Calculated properties

| Crystal | Space group | System | Theory | Remark | Result | measured |
|---|---|---|---|---|---|---|
| CaPtPd2 | P4/mmm | - | PET-OMat-S (machine-learned potential) | - | E_f -0.53 eV/atom | - |
| Ba3SrSn2O6 | P-3m1 | - | r²SCAN | - | mass per unit volume 5.75 g/cc | - |
| IrBrCl2 | C2/m | - | r²SCAN+rVV10 | - | hole effective mass mh* at 14° to the [10−1] axis 0.94 m0; b-axis hole effective mass 1.8 m0; hole effective mass mh* at 15° to the [101] axis 2.9 m0 | - |
| HfTi2Pd4Sb4 | I-42m | (001) surface, ending in half a plane of Pd over Sb and, on the other side, ending in half a plane of Pd over HfSb2 | r²SCAN | - | average surface energy 1.36 J/m^2; mean direction-averaged surface stress (tensile positive) 1.4 N/m | - |
| BaPdZn2Ga | P4/mmm | - | r²SCAN | - | lightness (L*) 80; CIE 1976 a* coordinate -1; b* value -2; metric chroma C*ab 2 | - |
| ordered Mg0.25Zn0.75S | Pm | - | r²SCAN | - | hull distance 19 meV/atom; atomization energy per atom 3.38 eV/atom; mass per unit volume 3.56 g/cc | - |
| K2YAcTe4 | P2/m | - | r²SCAN+rVV10 | - | E_f -1.70 eV/atom | - |
| digallium pentatelluride | I4/m | uniaxially strained by +0.75% along [100] | GGA-PBEsol | - | computed VBM–CBM gap 0.74 eV | Ga2Te5 (I4/m): smallest direct gap 1.36 eV (film, optical absorption corrected for scattering) |
| FeTe3O7Br | P21/c | - | r²SCAN+U | - | iron electric field gradient (Vzz) -3.06 ×10²¹ V/m²; Fe quadrupolar asymmetry parameter ηQ 0.80; bromine electric field gradient (Vzz) 5.03 ×10²¹ V/m²; Br quadrupolar asymmetry parameter ηQ 0.56; magnitude of e²qQ/h at the Br site 37.5 MHz; max. NQR freq. (Br) 19.7 MHz | - |
| LaGaOSe2 | Pca21 | at 300 kelvin | r²SCAN | - | lattice thermal conductivity κL in the a direction 4.5 W m-1 K-1; b-axis lattice thermal conductivity 2.1 W m-1 K-1; κL along c 5.2 W m-1 K-1 | - |
| Zr4In2BC | P-3m1 | - | MACE-MPA-0 (machine-learned potential) | - | cell volume per atom 18.8 Å^3/atom | - |
| ordered Mg0.5Cd0.25Zn0.25S | I-42m | - | r²SCAN | - | DOS effective mass of electrons mde 0.24 m0; density of states effective mass of holes mdh 2.73 m0; minimum energy separation to the next conduction band for states near the CBM 1.07 eV; electron effective mass in the lightest direction 0.24 m0; maximum directional electron effective mass 0.26 m0; splitting between the spin-up and spin-down conduction band minima 0.00 eV | - |
| ZnGa2SnN4 | Pc | - | HSE | - | computed VBM–CBM gap 2.14 eV | - |
| IrPd2Al3 | P4/mmm | - | r²SCAN | - | N(EF) 0.24 per eV per atom | - |
| BaYCuTe3 | Cmcm | electron transport | r²SCAN+SOC | The undoped crystal's own electrons and holes change the coefficient by 10 μV/K or more up to 10¹⁸ per cm³ at 600 K and up to 10¹⁹ at 900 K, and the second set's often at heavier doping and lower temperature too. Those values hang on the gap, and on giving electrons and holes the same relaxation time. r2SCAN usually makes a gap too narrow. HSE06 gives these bands a gap of 0.90 eV | peak thermoelectric power factor per relaxation time at 300 K 3.6 ×10¹⁰ W/(m K² s); peak thermoelectric power factor per relaxation time at 600 K 9.7 ×10¹⁰ W/(m K² s); peak thermoelectric power factor per relaxation time at 900 K 17 ×10¹⁰ W/(m K² s) | - |
| Ta5Nb7 | Cmmm | - | r²SCAN | metallic, and in good metals electrons carry most of the heat | Pugh's ratio B/G 4.44; vl 4.51 km s⁻¹; sound velocity vT (shear mode) 1.88 km s⁻¹; Debye-averaged speed of sound 2.12 km s⁻¹; Debye temperature 241 K; minimum lattice thermal conductivity κ_min 0.67 W m-1 K-1 | - |